Calculated properties

crystal; space group; experiment; theory; atomic volume [Å³ per atom]
Ge; P43212; volume 20.45 Å³/atom (diffraction); LDA; 20.2